Calculated properties

| compound | space group | system | theory | computed band gap [eV] | experiment |
|---|---|---|---|---|---|
| Ag3Cu | Pm-3m, No. 221 | - | hybrid DFT (HSE06) | 0.00 | - |
| CuZn2Ge | Pmm2, No. 25 | - | DFT (r2SCAN) | 0.00 | - |
| La2AuO4 | Cmce | - | hybrid DFT (HSE06) | 0.00 | - |
| Ba2Au3Ga5 | Ibam, No. 72 | - | DFT (r2SCAN) | 0.00 | - |
| PtSiS3 | C2/m, No. 12 | - | hybrid DFT (HSE06) | 2.70 | - |
| Ta4NbMo7 | I4/mmm, No. 139 | - | DFT-PBEsol | 0.00 | - |
| LaP7 | P2_1/c, No. 14 | - | hybrid DFT (HSE06) | 1.44 | - |
| TlCaVO4 | P21/m | - | hybrid DFT (HSE06) | 4.82 | - |
| LuYO2(O2) | Cm, No. 8 | - | hybrid DFT (HSE06) | 5.85 | - |
| Ru4Cu | Immm | +2.4% biaxial strain in the (001) plane | DFT-PBEsol | 0.00 | - |
| MgCu2Ge | Cmcm, No. 63 | - | hybrid DFT (HSE06) | 0.00 | - |
| FeCo2Ir2ZnGa2 | P4mm, No. 99 | - | DFT-PBEsol | 0.00 | - |
| YSc2Al3N6 | P-3m1, No. 164 | - | hybrid DFT (HSE06) | 0.98 | - |
| RbKGa3 | I4/mmm, No. 139 | - | hybrid DFT (HSE06) | 0.59 | - |
| CsYPuBr6 | P-31c, No. 163 | - | hybrid DFT (HSE06) | 1.68 | - |
| Ag2Ni(BO3)2 | C2/m, No. 12 | - | hybrid DFT (HSE06) | 1.07 | - |
| BaHg2ZnTe4 | I-42m | - | hybrid DFT (HSE06) | 0.00 | - |
| Zr4Au4AlGa3 | P-43m | +2% uniaxial strain along [001] | r²SCANh | 1.12 | - |
| BaPt(BO3)2 | R-3 | - | hybrid DFT (HSE06) | 3.93 | - |
| GaAl2N3 | P6_1, No. 169 | - | DD-RSH-CAM with spin-orbit coupling | 5.44 | GaAl2N3 (alloy, P63mc): band gap 4.87 eV (film, optical transmittance and reflectance) |
| Be7BO7N | P3m1, No. 156 | - | hybrid DFT (HSE06) | 8.53 | - |
| CaMg5Sb4 | P-3m1 | - | GW (G₀W₀@r²SCAN) | 1.17 | - |
| FeIr7 | Fm-3m, No. 225 | - | hybrid DFT (HSE06) | 0.00 | - |
| InSb3S3Te3 | Pm, No. 6 | on the lattice of BiSb3S3Te3 | GW (G₀W₀@r²SCAN) | 0.53 | - |
| Li2Ba2BiSb | Imma, No. 74 | - | evGW@r²SCAN | 0.81 | - |
| NiPd3 | Cmmm, No. 65 | - | hybrid DFT (HSE06) | 0.00 | - |
| Tl2Zn2CrSe4 | C2/m, No. 12 | - | hybrid DFT (HSE06) | 1.60 | - |
| KBiGeTe3 | P3m1, No. 156 | - | hybrid DFT (HSE06) | 1.41 | - |
| Mo2RhNi | Pmmm, No. 47 | (110) slab, 8.8 Å film | TASK | 0.00 | - |
| CsAu3S2 | P-3m1 | - | r²SCAN+rVV10 | 2.10 | - |
| NaGe3P3 | Pmc2_1, No. 26 | on the r2SCAN structure | r²SCAN with spin-orbit coupling | 1.39 | optical gap 2.06 eV (at an unstated temperature, by diffuse reflectance) |
| La2Ti2O5S2 | I4/mmm | - | hybrid DFT (HSE06) | 2.07 | - |